The element H has a first ionization energy of 13.60 eV.

He's first ionization energy is 24.59 eV.

In the gas phase, Li has a first ionization energy of 5.39 eV as a free atom.

Be's first ionization energy is 9.32 eV.